When Li2BaMg2Ge2 in No. 166 is calculated with DFT (r2SCAN), the frequency of the highest optical mode at q = 0 neglecting LO–TO splitting is 385 1/cm, the lowest optical phonon frequency is 63 1/cm and the vibrational frequency of barium moving in phase with its own copies is 70 1/cm. We ran DFT-PBE on MnIr3Si in P4/nmm and found that its largest atom-resolved magnetic moment is 2.46 μB, its spontaneous magnetization is 0.00 T, its Fermi-level spin polarization magnitude is 0.0 % and its energy advantage of parallel spin alignment over the best alternative arrangement is -232 meV per magnetic atom. When HfTi2N3Cl3 in No. 41 is calculated with r2SCAN+rVV10, the D_calc is 4.17 g/cc, the energy above the convex hull of competing phases is 28 meV atom⁻¹ and the crystal binding energy relative to isolated atoms is 5.83 eV per atom. When ScAlAs2 in P-4m2 is calculated with PET-MAD-S 1.6 (machine-learned potential) (remark: without LO-TO splitting), the highest optical phonon frequency at Γ is 344 1/cm. When ScNbH4 in No. 123 is calculated with DFT (r2SCAN), the D_calc is 4.73 g/cc, the crystal binding energy relative to isolated atoms is 3.81 eV per atom and the DOS at E_F is 0.32 per eV per atom. When GaBP2 in No. 115 (-1.5% biaxial strain parallel to (001)) is calculated with DFT-PBEsol, the Hill shear modulus is 83.08 GPa, the aggregate Young's modulus Y (VRH) is 204.8 GPa, the elastic constant C11 is 249.2 GPa, the elastic constant C12 is 43.84 GPa, the elastic constant C13 is 78.79 GPa and the elastic constant C33 is 247.8 GPa. When (Zn, Ag)-codoped CuI (10^15 and 10^18.4 cm⁻³, respectively) grown at 275 °C with anion share 1 under a hydrogen partial pressure of 10^−3 bar and post-annealed at 200 °C is calculated with VASP (PBEsol with hybrid band edges) (remark: hydrogen from H2 or its compound with the anion, whichever gives it the lower chemical potential), the decimal logarithm of the hole number density per cubic centimetre is 19.27 and the compensating charge density (log10 of the value in cm⁻³) is 17.12. We ran GW (G0W0 from PBE) on vacancy-ordered double perovskite Cs2TiCl6 (at p = 6 GPa) and found that its calculated smallest valence-to-conduction band gap at the same k-point is 4.523 eV. When InAl2P2As in P3m1 is calculated with revPBE+D3(BJ), the electron effective mass is 0.35 m₀. We ran r2SCAN+rVV10 on LaThBeSi3 in Imm2 and found that its net magnetic moment μ is 0.0 μB/atom. Experimentally, NaH (Fm-3m) has a volume of 14.53 Å³/atom (diffraction). We ran PBEsol+D3 on rock-salt NaH and found that its mean atomic volume is 13 Å³ per atom. When AlB2N2P in No. 156 is calculated with DFT (r2SCAN), the mean atomic volume is 10 Å³ per atom. In experiments on ZnS (sphalerite, F-43m), the band gap is 3.8 eV (p-type). We ran HSE06@PBE on zinc-blende ZnS in F-43m (at 1.5 GPa) and found that its calculated bandgap is 3.5 eV. We ran HSE06, of the electrons alone, at long wavelengths on TlBaInF6 in No. 216 and found that its birefringence is 0.000 and its refractive index n is 1.580. We ran DFT (r2SCAN) on KAgC2O5 in No. 1 and found that its calculated bandgap is 3.2 eV. We ran MEAM (force field) on MnCoNi6 in No. 123 (+1.6% biaxial strain parallel to (001)) and found that its mean atomic volume is 11 Å³ per atom.